Computed values

We ran r2SCAN on tetragonal Ti<sub>2</sub>VRh (P4/mmm) and found that its L* value is 78, its a* (CIELAB colour) is 2, its b* value is 7 and its metric chroma C*<sub>ab</sub> is 7. Measurements on unstrained MnGaGe (P4/nmm) find a saturation moment per atom of 0.5533 μB (4.2 K, saturation magnetization). When tetragonal MnGaGe (P4/nmm) (uniaxial strain ε = -2.4% along [100]) is calculated with PBEsol, the magnetic moment is 0.57 Bohr magnetons per atom. When tetragonal BaAu<sub>2</sub>SnGe (P4/nmm) is calculated with r2SCAN, the principal component of the electric field gradient at the germanium site is -7.68 ×10²¹ V/m², the asymmetry parameter of the electric field gradient at Ge is 0.00, the magnitude of C<sub>Q</sub>(Ge) is 36.4 MHz and the highest nuclear quadrupole resonance frequency of germanium is 6.07 MHz. When Cr2O(PO4)2 (Pnma) is calculated with HSE06, the max abs(m) in Cr atomic spheres is 1.96 μ_B and the max abs(m) in O atomic spheres is 0.14 μ_B. We ran r2SCAN on rhombohedral Rb<sub>2</sub>YMg<sub>3</sub>F<sub>12</sub> (R-3m) and found that its calculated energy gap E<sub>g</sub> in the insulating spin channel is 7.49 eV. We ran r2SCAN on cubic RuRh<sub>7</sub> (Fm-3m) and found that its mean atomic volume is 13.7 A^3/atom. When Mg2BiS (R-3m) is calculated with r2SCAN, the density of states at the Fermi level is 0.22 per eV per atom. When Fr2LiBiI6 (Fm-3m) is calculated with r²SCAN+rVV10, the E<sub>form</sub> is -1.20 eV/atom.